Lr's ionization energy is 479 kJ/mol. Platinum's ionization energy is 864 kJ/mol. Potassium has an ionization energy of 419 kJ/mol. For krypton, the ionization energy is 1351 kJ/mol. What is the ionization energy of silver? It is 731 kJ/mol. Neodymium has an ionization energy of 533 kJ/mol.